{"compound": "Ti₂W", "space_group": "P3̄m1", "method": "OFR2", "ΔE_f [eV per atom]": -0.01}
{"compound": "C₁₄H₁₄O₇Zn", "space_group": "P2₁", "method": "r²SCAN with spin–orbit coupling", "r2SCAN band gap with spin-orbit coupling [eV]": 2.93}
{"compound": "SnGeI4", "space_group": "P2/m", "method": "r²SCAN+rVV10", "intralayer electron effective mass [m0]": 0.26, "density of states effective mass for electrons [m0]": 0.43, "effective density of states in the conduction band at 300 K [per cm³]": 7e+18, "energy of the next conduction band above the lowest one [eV]": 0.45, "hole effective mass m_p* [m0]": 1.3, "hole effective mass parallel to the layers [m0]": 1.0}
{"compound": "SrZn(CO₃)₂", "space_group": "R3̄", "system": "p-type carriers", "method": "HSE06 with spin–orbit coupling", "thermopower at 900 K for a doping level of 1e+18 cm⁻³ [μV/K]": 861, "thermopower at 900 K for a doping level of 1e+19 cm⁻³ [μV/K]": 663, "thermopower at 900 K for a doping level of 1e+20 cm⁻³ [μV/K]": 464, "thermopower at 900 K for a doping level of 1e+21 cm⁻³ [μV/K]": 267}
{"compound": "InSbF6", "space_group": "C2/m", "method": "r2SCAN", "mean atomic volume [Å³/atom]": 17.9}
{"compound": "Ti₂SbTe₂", "space_group": "P6₃/mmc", "method": "r2SCAN", "bulk modulus K [GPa]": 32}
{"compound": "ordered Hf₀.₅Ti₀.₅S₃", "space_group": "Pm", "method": "r²SCAN+rVV10", "atomisation energy per atom including spin-orbit effects [eV per atom]": 4.96}
{"compound": "Sc₃PSe₂", "space_group": "Immm", "method": "r2SCAN", "modulus of rigidity [GPa]": 57.6, "modulus of elasticity [GPa]": 142, "ν": 0.24, "crystal density [g/cm^3]": 4.51, "bulk modulus [GPa]": 89.2, "universal anisotropy index A^U": 0.50}
{"compound": "RhSn", "space_group": "P6/mmm", "method": "r2SCAN", "crystal density [g/cm^3]": 9.49, "energy above the convex hull of competing phases [meV atom⁻¹]": 18, "atomisation energy per atom [eV per atom]": 4.82, "density of states at the Fermi energy [per eV per atom]": 0.27}
{"compound": "Sr3ZnON2", "space_group": "P4/mmm", "system": "at 300 K", "method": "r2SCAN", "lattice contribution to the thermal conductivity along a within one grain of size 100 nm [W m-1 K-1]": 3.9, "b-axis lattice thermal conductivity of a single 100 nm grain [W m-1 K-1]": 3.9, "lattice thermal conductivity along the c axis within a single 100 nm grain [W m-1 K-1]": 4.0}
{"compound": "CaCuAu", "space_group": "P6̄m2", "method": "r2SCAN", "N(E_F) [per eV per atom]": 0.35}
{"compound": "ZnAl2Se4", "space_group": "P-42m", "system": "+0.75% uniaxial strain along [110]", "measured": "unstrained ZnAl2Se4 (I-4): band gap = 3.52 eV (13 K, optical energy gap)", "method": "LDA", "computed E_g (direct) [eV]": 2.087}